DFT results

Crystal, Space group, Functional, Magnetic moment per atom [μ_B/atom], expt.
Na2MnSe3, C2/m, r2SCAN, 0.00, -
CrNi2, Cmcm, r2SCAN, 0.00, -
MgCrO4, C2/m, r2SCAN, 0.00, -
HfTaNi, P4/mbm, r2SCAN, 0.00, -
Ni2HfO4, P1, r2SCAN+U, 0.19, -
MnRh4Au, P-1, HSE06, 0.66, -
filled skutterudite EuRu4Sb12, -, r2SCAN, 0.38, "saturation moment per atom = 0.3647 μB (polycrystal, 2.1 K, magnetisation)"
BiMnGaO5, Pbam, r2SCAN+U, 0.00, -